{"formula": "Pt (100) (Fm-3m) on MgSe (100) (Fm-3m), fit 2", "xc": "r²SCAN+rVV10", "shortest interatomic distance across the interface [Å]": 2.50, "interfacial dipole shift [eV]": 2.30}
{"formula": "hawleyite (CdS)", "xc": "r²SCAN", "atomic volume [A^3/atom]": 25.4, "expt.": "volume 24.81 Å³/atom (diffraction)"}
{"formula": "Cu4As", "sg": "I4/m", "xc": "HSE", "minimum optical phonon frequency ω_min at the Γ point (imaginary modes negative) [cm^-1]": 105.7}
{"formula": "CsGaSe₂-mC64", "xc": "r²SCAN+rVV10", "atomic volume [A^3/atom]": 31.5}
{"formula": "Y12Co6Sn", "sg": "Im-3", "xc": "r²SCAN", "Co spin moment magnitude (with SOC) [μ_B]": 0.97, "total spin mag. moment incl. SO coupling [μB per formula unit]": 0.55}
{"formula": "B2 Eu1 O6 Y1", "sg": "No. 148", "xc": "r²SCAN", "distance to the convex hull [meV atom⁻¹]": 47, "E_coh per atom [eV per atom]": 6.73, "D_calc [g cm⁻³]": 4.85}
{"formula": "Mn1 Np1 Se3", "sg": "No. 63", "case": "237Np Mössbauer spectrum", "xc": "r²SCAN", "δIS (Np, rel. to NpAl₂) [mm/s]": 9}
{"formula": "Ag2 Ge3 Pd2 Sr2 Zn1", "sg": "No. 115", "case": "1 + 1 superlattice", "xc": "HSE", "formation energy from the elements [eV per atom]": -0.53}
{"formula": "Ag (110) (Fm-3m) on SrGa₄O₇ (110) (C2/c)", "xc": "r²SCAN+rVV10", "shortest interatomic distance across the interface [Å]": 2.21, "interfacial dipole shift [eV]": 0.10}
{"formula": "As2 Ba1 V2", "sg": "No. 139", "xc": "r²SCAN", "formation energy from the elements [eV per atom]": -0.88}
{"formula": "Ba1 In2 O4", "sg": "No. 11", "case": "Sn at the In position, site 2e at 0.84 0.25 0.89", "xc": "r²SCAN with HSE06 band edges", "(+/0) defect level above the top of the valence band [eV]": 3.67, "(+/0) defect level below the bottom of the conduction band [eV]": 0.03}
{"formula": "Al1 Si2 Zr2", "sg": "No. 71", "xc": "MACE-MPA-0 (machine-learned potential)", "remark": "without LO-TO splitting", "highest optical phonon frequency at Γ [cm^-1]": 394}
{"formula": "As4 Sc8 Se3", "sg": "No. 12", "xc": "r²SCAN", "C44 [GPa]": 43.1, "C55 [GPa]": 42.4, "C66 [GPa]": 40.9, "C15 [GPa]": 0.9, "C25 [GPa]": 0.7, "C35 [GPa]": 1.0}
{"formula": "NaRhSe2", "sg": "R-3m", "xc": "TM", "formation energy from the elements [eV per atom]": -0.71}
{"formula": "Al2 O4 Sr1", "sg": "No. 4", "case": "on the r2SCAN structure", "xc": "HSE", "computed direct gap Eg^dir [eV]": 6.04, "expt.": "optical gap 6.5 eV (onset of fundamental absorption in VUV spectra)"}
{"formula": "Ba1 Ca3 Se4", "sg": "No. 65", "xc": "r²SCAN", "D_calc [g cm⁻³]": 4.132, "average nearest-neighbor distance [Å]": 3.010, "lattice parameter along the a axis [Å]": 8.685, "length of lattice vector b [Å]": 12.26, "lattice parameter c [Å]": 4.328, "mean distance between the selenium site and the 6 closest atoms [Å]": 3.067}
{"formula": "Ca1 Cu1 F4", "sg": "No. 140", "xc": "r²SCAN+U+rVV10", "atomic volume [A^3/atom]": 12.3, "expt.": "volume 12.43 Å³/atom (diffraction)"}
{"formula": "Pd₃B (001) (Pnma) on CdZnTe₂ (100) (P-4m2) [zincblende (110)]", "xc": "r²SCAN+rVV10", "shortest interatomic distance across the interface [Å]": 2.57, "interfacial dipole shift [eV]": 0.40}
{"formula": "PbSnSSe", "sg": "R3m", "case": "at 1.5 GPa", "xc": "GGA-PBEsol", "atomic volume [A^3/atom]": 25.3}
{"formula": "Na5InO4", "sg": "Pmmn", "xc": "r²SCAN", "computed direct gap Eg^dir [eV]": 2.34}
{"formula": "Dy1 O2 Rb1", "sg": "No. 166", "xc": "r²SCAN", "atomic volume [A^3/atom]": 17.0, "expt.": "volume 16.96 Å³/atom (diffraction)"}
{"formula": "thortveitite-type Sc2Ge2O7", "sg": "C2/m", "xc": "r²SCAN", "distance to the convex hull [meV atom⁻¹]": 11, "E_coh per atom [eV per atom]": 6.01, "D_calc [g cm⁻³]": 4.20}
{"formula": "Ba1 Cd4 Pt2", "sg": "No. 136", "xc": "r²SCAN", "atomic volume [A^3/atom]": 22.7, "expt.": "volume 22.34 Å³/atom (293 K, diffraction)"}
{"formula": "B2 RuAl(310)", "xc": "r²SCAN", "surface formation energy [J/m^2]": 2.71}
{"formula": "Rb2TiTeO6", "sg": "R3", "case": "at 600 K", "xc": "r²SCAN", "median mean free path of heat-carrying phonons [nm]": 10, "median speed of heat-carrying phonons [km s⁻¹]": 2.7, "median lifetime of the phonons responsible for heat conduction [ps]": 3.7}
{"formula": "Ba3InSn8", "sg": "P3m1", "xc": "r²SCAN", "Ba 5p orbital occupancy per atom": 6.0, "Ba 5p-band center vs. EF (occupied states) [eV]": -14.32, "In 5s orbital occupancy per atom": 1.7, "In 5s-band center vs. EF (occupied states) [eV]": -4.46, "In 5p orbital occupancy per atom": 1.6, "In 5p-band center vs. EF (occupied states) [eV]": -2.84}
{"formula": "Na2 S4 Sc1 Y1", "sg": "No. 10", "xc": "r²SCAN", "hole effective mass along a [m₀]": 0.60, "mh* (∥ b) [m₀]": 0.65, "effective hole mass along the ab-plane normal [m₀]": 4.8}
{"formula": "As1 O7 Y3", "sg": "No. 63", "xc": "HSE", "computed direct gap Eg^dir [eV]": 4.84, "computed Eg (with SOC) [eV]": 4.61}
{"formula": "InGa4N5", "sg": "Cm", "case": "at 1.5 GPa", "xc": "GGA-PBEsol", "atomic volume [A^3/atom]": 12.0}
{"formula": "monoclinic PdSe₂", "xc": "r²SCAN", "distance to the convex hull [meV atom⁻¹]": 0.0, "E_coh per atom [eV per atom]": 3.37, "D_calc [g cm⁻³]": 6.96, "expt.": "PdSe2 (distorted pyrite-type orthorhombic, Pbca): density 6.77 g/cm³"}
{"formula": "Pb1 Pt5 Si1", "sg": "No. 123", "xc": "r²SCAN", "λep": 0.17, "Σλ_ν/λ for the three lowest phonon branches (ν = 1–3) [%]": 29, "superconducting critical temperature Tc [K]": 0.00, "superconducting critical temperature Tc (anisotropic calculation) [K]": 0.00, "Sommerfeld constant γ including the electron-phonon factor (1 + λ) [mJ/(K² mol of formula units)]": 3.1, "DOS at EF summed over both spin channels [per eV per atom]": 0.16}
{"formula": "La1 O4 Sr1", "sg": "No. 8", "xc": "HSE", "optical dielectric constant": 3.36, "index of refraction (n)": 1.83, "optical anisotropy Δn": 0.134, "reflectivity below the band gap": 0.087, "αel [Å³ per formula unit]": 10.5}